DFT results

We ran PET-MAD-S 1.6 (machine-learned potential) on ordered CdS0.4Te0.6 (Imm2, No. 44) and found that its volume is 30.9 Å³/atom.
We ran r²SCAN on TiCo7 (P-6m2, No. 187) (+1.5% biaxial strain in the (0001) plane) (remark: doubtful) and found that its volume is 11.3 Å³/atom.
We ran rVV10 on Ti2SSeTe2 (P3m1) and found that its lowest optical phonon at the zone centre (negative if imaginary) is 20.35 cm⁻¹.
We ran HSE12s on Ti2IrCo (R-3m, No. 166) and found that its volume is 14.4 Å³/atom.
We ran r2SCAN shifted to the HSE06 gap on Mg2TeS4 (Fdd2, No. 43) and found that its refractive index at long wavelengths is 3.04, its electronic permittivity is 9.22, its refractive index at 589 nm is 4.16, its birefringence at long wavelengths is 0.403, its birefringence at 589 nm is 1.293 and its onset of direct absorption at 1 per μm is 1.96 eV.
When a Mg-for-Cu substitution (MgCu) in stannite Cu2BeSnS4 is calculated with HSE06 (remark: further charges may be stable), the transition level above valence band (+1/0) is 1.13 eV and the transition level below conduction band (+1/0) is 0.03 eV.
When V8MoCr2 (C2/m, No. 12) is calculated with r²SCAN (remark: metallic, and in good metals electrons carry most of the heat), the Debye temperature is 351 K and the minimum lattice thermal conductivity is 1.0 W/(m K).
When KPdF3 (Pm-3m, No. 221) is calculated with r²SCAN, the field gradient Vzz (K) is 0.00 ×10²¹ V/m², the field gradient Vzz (Pd) is 0.00 ×10²¹ V/m², the field gradient Vzz (F) is 14.4 ×10²¹ V/m² and the field gradient's asymmetry (F) is 0.00.
We ran r²SCAN on SrZnO2 (R-3m) (at 600 K) and found that its lattice thermal conductivity within one 100 nm grain (a) is 3.2 W/(m K), its lattice thermal conductivity within one 100 nm grain (b) is 3.2 W/(m K) and its lattice thermal conductivity within one 100 nm grain (c) is 5.2 W/(m K).
We ran r²SCAN on NaSr2IO6 (P21/c, No. 14) and found that its rms displacement at 298 K (Na, a) is 0.092 Å, its rms displacement at 298 K (Na, b) is 0.092 Å, its rms displacement at 298 K (Na, c) is 0.091 Å, its rms displacement at 298 K (Sr, a) is 0.091 Å, its rms displacement at 298 K (Sr, b) is 0.095 Å and its rms displacement at 298 K (Sr, c) is 0.090 Å.
We ran r2SCAN+U on Rb2TlFeO4 (I-4, No. 82) and found that its electrons per atom (filled shells, Rb 4p) is 5.9, its band centre from the valence band top (filled shells, Rb 4p) is -9.88 eV, its electrons per atom (filled shells, Tl 6s) is 0.8, its band centre from the valence band top (filled shells, Tl 6s) is -5.40 eV, its electrons per atom (filled shells, Tl 6p) is 0.8 and its band centre from the valence band top (filled shells, Tl 6p) is -2.84 eV.
We ran a learned potential on melt-quenched amorphous S48As39Ge13 and found that its density is 3.236 g/cm³, its number density is 36.059 atoms/nm³ and its mean coordination is 2.657.
When CB electrons in AgCuCdSiS4 (I-4, No. 82) is calculated with r2SCAN + SOC, the highest power factor over relaxation time (300 K) is 1.9 ×10¹⁰ W/(m K² s), the highest power factor over relaxation time (600 K) is 5.1 ×10¹⁰ W/(m K² s) and the highest power factor over relaxation time (900 K) is 9.2 ×10¹⁰ W/(m K² s).
We ran r2SCAN+rVV10 on Ba5In2Sb6 (Pbam) and found that its formation energy is -1.05 eV/atom.
When a HfN(100)/SrCN2(01-12) Schottky contact is calculated with r2SCAN+rVV10 with HSE06 band edges (remark: this method failed a lab check: a barrier's change between two metals on one substrate), the electron barrier is 0.57 eV and the hole barrier is 3.84 eV.
When SrCu2Ga (R-3m, No. 166) is calculated with GGA-PBEsol, the volume is 20.2 Å³/atom. Experiment gives SrCu2Ga (R-3m) a volume of 20.96 Å³/atom (diffraction).